DFT results

crystal & symmetry & theory & Mn²⁺ photoluminescence (PL) energy [eV] \\
\hline
CaSnF6 & R-3 & a hybrid's calculation of manganese's light (HSE06 ΔSCF on r2SCAN+U's structure, scaled to measurement) & 2.33 \\
orthorhombic CdRbBr3 & Pnma & a hybrid's calculation of manganese's light (HSE06 ΔSCF on r2SCAN+U's structure, scaled to measurement) & 1.989 \\